* germanium monoxide (GeO) (space group Imm2, no. 44), two-dimensional structure, number of layers: 4: r²SCAN+rVV10 cleavage energy E_cl 0.13 J/m²
* C14H2F10N2 (space group P21/c): r²SCAN+rVV10 main component V_zz of the EFG tensor at H 2.66 ×10²¹ V/m², hydrogen electric field gradient (EFG) asymmetry parameter 0.06, magnitude of C_Q(H) 0.184 MHz, highest H NQR frequency 0.141 MHz, main component V_zz of the EFG tensor at N -10.3 ×10²¹ V/m², nitrogen electric field gradient (EFG) asymmetry parameter 0.08
* C2GeSnY6 (space group Fm-3m, no. 225): MACE-MPA-0 (machine-learned potential) lowest zone-centre optic mode frequency (negative when imaginary) -29.67 cm⁻¹
* MgS3Se2Zn4 (space group I-4m2, no. 119): GGA-PBEsol directional harmonic mean hole mass ⟨1/m_h*⟩⁻¹ 0.381 m0, shear modulus (VRH average) 26.95 GPa, Young's modulus (Voigt–Reuss–Hill average) 71.47 GPa, elastic stiffness constant C11 115.2 GPa, elastic stiffness constant C12 32.70 GPa
* K4MgNp3O12 (space group Im-3m): r²SCAN+U mean Bader charge on potassium atoms 0.86 e, mean Bader charge on magnesium atoms 1.78 e, mean Bader charge on neptunium atoms 2.83 e, mean Bader charge on oxygen atoms -1.14 e
* Ba4Ni (space group Pm-3m, no. 221): r²SCAN volume per atom 50.8 Å³/atom
* PtTa8 (space group I4/mmm, no. 139): r²SCAN+D3(BJ)-ATM D(E) averaged from about 0.2 eV below to about 0.2 eV above E_F 0.664 states/eV per atom
* hcp iron: GGA-PBEsol D(E) averaged from about 0.4 eV below to about 0.4 eV above E_F 1.255 states/eV per atom
* Ca3CrN3 (space group P63/m, no. 176): r²SCAN (remark: metallic, and in good metals electrons carry most of the heat) B/G ratio 1.67, longitudinal sound velocity 6.63 km/s, transverse sound velocity 3.83 km/s, mean sound velocity v_m 4.25 km/s, Θ_D 499 K, minimum lattice thermal conductivity 1.2 W/(m K)
* ilmenite-type lithium tantalate: r²SCAN ion-clamped dielectric constant 3.88, ionic dielectric constant 15.4, refractive index (RI) 1.97, birefringence 0.324, reflectivity below the band gap 0.107, high-frequency polarizability α_∞ 6.53 Å³ per formula unit; vs expt.: LiTaO3 (R3c): electronic permittivity = 4.527 (single crystal, along c, 300 K, polarized infrared reflectivity), refractive index = 2.18 (at 633 nm, zero field), size of the birefringence = 0.002 (at 632.8 nm)
* AgB2F8In (space group P-3, no. 147): r²SCAN formation energy from the elements -2.60 eV/atom
* Al2As2Ba (space group P21/c, no. 14): r²SCAN+rVV10 volume per atom 25.8 Å³/atom
* silicon diselenide (SiSe2) (space group I4/mcm, no. 140), Se on the Si site: HSE (remark: further charges may be stable) transition level ε(0/-1) measured from the VBM 1.65 eV, transition level ε(0/-1) measured down from the CBM 0.85 eV, transition level ε(-1/-2) measured from the VBM 2.18 eV, transition level ε(-1/-2) measured down from the CBM 0.33 eV
* C6H12CuN6O10 (space group P-1): r²SCAN+U+rVV10 main component V_zz of the EFG tensor at Cu -19.4 ×10²¹ V/m², copper electric field gradient (EFG) asymmetry parameter 0.20, magnitude of C_Q(Cu) 103 MHz, highest Cu NQR frequency 51.9 MHz
* Br8Hg3Rb2 (space group C2/m, no. 12): r²SCAN+rVV10 hole mass along the b-axis 1.5 m0, m*_h,∥c 1.6 m0, hole effective mass perpendicular to the bc plane 20 m0
* zinc cyanamide (ZnCN2) (space group I-42d, no. 122), (1 1 0) surface, 9.3 Å slab: HISS conduction band minimum below the vacuum level 2.17 eV
* Mn2Al (space group Cmcm): r²SCAN small-sphere absorption in water over the 400–700 nm range 16 μm²/μm³, small-sphere absorption in water over the 700–1350 nm range 6.2 μm²/μm³
* B2 InRh, Sb replacing In, sublattice concentration 1/16: GGA-PBEsol substitution energy 0.73 eV
* 8H-SiC (space group P63mc), C vacancy, site 2b at 1/3 2/3 0.22, in the growth that favours it most: r²SCAN with HSE06 band edges charge-state +2 formation energy (E_F at the VB maximum) 0.74 eV, charge-state +1 formation energy (E_F at the VB maximum) 2.42 eV, charge-state 0 formation energy (E_F at the VB maximum) 4.33 eV, charge-state -1 formation energy (E_F at the VB maximum) 7.15 eV, charge-state -2 formation energy (E_F at the VB maximum) 9.98 eV
* Co5Ti4Y (space group P4/mmm, no. 123): r²SCAN unscreened Drude plasma frequency ħω_p 3.65 eV, unscreened plasma energy (minimum over polarisation directions) 2.80 eV, lowest plasmon energy 14.97 eV, solar absorptivity of the opaque material 48 %, T_vis of a 10 nm film 20 %, width of the photon-energy range with hyperbolic dispersion 0.00 eV
* AuBaTe3Y (space group P21/m, no. 11): r²SCAN+rVV10 pressure derivative of the band gap -45.0 meV/GPa, calculated change in band gap per unit volumetric strain 1.66 eV, calculated V(∂E_g^dir/∂V) 0.64 eV, bulk modulus 36.9 GPa
* Hf6In2Pt (space group P-62m, no. 189): optB88-vdW D(E) averaged from about 0.4 eV below to about 0.4 eV above E_F 0.981 states/eV per atom
* SrZn3Ga (space group I4mm): r²SCAN (remark: metallic, and in good metals electrons carry most of the heat) B/G ratio 1.89, longitudinal sound velocity 4.13 km/s, transverse sound velocity 2.30 km/s, mean sound velocity v_m 2.56 km/s, Θ_D 281 K, minimum lattice thermal conductivity 0.66 W/(m K)
* MgPt2Si (space group Cmcm, no. 63): r²SCAN DOS at E_F 0.22 per eV per atom
* AuGeLa4N (space group Cmcm, no. 63): r²SCAN calculated energy gap including spin-orbit interaction 0.00 eV
* Al2Ga3P3Sb2 (space group R3m, no. 160): HISS+SOC calculated E_g 0.45 eV
* palladium diselenide (PdSe2) (space group R-3m, no. 166): r²SCAN+rVV10 imaginary part of the dielectric constant due to interband transitions at 3 eV 12, imaginary part of the dielectric constant due to interband transitions at 5 eV 2.9
* tin monosulfide (SnS) (space group I4/m, no. 87), (1 0 0) surface, 5.5 Å slab: HISS conduction band minimum below the vacuum level 3.59 eV; vs expt.: SnS (orthorhombic (GeS-type, Pnma)): surface electron affinity = 3.78 eV ((100) face, photoemission plus optical absorption)
* Ba4ZnTiTa2O12 (space group P4/mmm): r²SCAN electron effective mass 0.65 m0
* ScPd3(100)/lanthanum monoselenide (100) interface: r²SCAN+rVV10 work of separation W_sep 2.38 J/m², d_min (film–substrate) 2.52 Å, CPD 2.46 eV
* B2BaSe6 (space group Cmce, no. 64): r²SCAN ion-clamped dielectric constant 5.66, refractive index (RI) 2.38, birefringence 0.245, reflectivity below the band gap 0.167, high-frequency polarizability α_∞ 33.6 Å³ per formula unit, highest polar longitudinal optical phonon frequency 648 cm⁻¹
* Bi2CaF12 (space group P-1, no. 2): r²SCAN+rVV10 and r²SCAN Fröhlich α (electrons) 5.51, effective longitudinal optical phonon frequency 36 meV